Computed values

r2SCAN gives CsCl-type InYb a highest mode slope of 4.1 cm-1/GPa, a highest mode Gruneisen parameter of 1.70, a least Gruneisen parameter of modes from 50 cm-1 of 1.7 and a bulk modulus of 47 GPa. r²SCAN+rVV10 gives köttigite (Zn3(AsO4)2·8H2O) a highest mode slope of -21.3 cm-1/GPa, a highest mode Gruneisen parameter of -0.29, a least Gruneisen parameter of modes from 50 cm-1 of -0.36 and a bulk modulus of 47 GPa. r2SCAN predicts that Be2Sn2As3P (C2) has a highest mode slope of 13.8 cm-1/GPa, a highest mode Gruneisen parameter of 1.80, a least Gruneisen parameter of modes from 50 cm-1 of -0.6 and a bulk modulus of 71 GPa. r2SCAN gives B2 ZnSc (Pm-3m) a highest mode slope of 4.4 cm-1/GPa, a highest mode Gruneisen parameter of 1.76, a least Gruneisen parameter of modes from 50 cm-1 of 1.76 and a bulk modulus of 82 GPa. r2SCAN predicts that Nb2ZrC2 (Immm) has a highest mode slope of 2.8 cm-1/GPa, a highest mode Gruneisen parameter of 0.92, a least Gruneisen parameter of modes from 50 cm-1 of 0.75 and a bulk modulus of 199 GPa. r2SCAN predicts that Cr4Al13Si4 (F-43m) has a highest mode slope of 6.5 cm-1/GPa, a highest mode Gruneisen parameter of 1.54, a least Gruneisen parameter of modes from 50 cm-1 of 0.8 and a bulk modulus of 121 GPa. r2SCAN gives Cu3Si (Pm-3m) a highest mode slope of 4.3 cm-1/GPa, a highest mode Gruneisen parameter of 2.49, a least Gruneisen parameter of modes from 50 cm-1 of 2.04 and a bulk modulus of 164 GPa. r2SCAN predicts that Zr2La2O7 (Fd-3m) has a highest mode slope of 4.9 cm-1/GPa, a highest mode Gruneisen parameter of 1.12, a least Gruneisen parameter of modes from 50 cm-1 of 0.5 and a bulk modulus of 170 GPa. When it is measured, the bulk modulus is 168 GPa (powder, synchrotron XRD in a diamond anvil cell).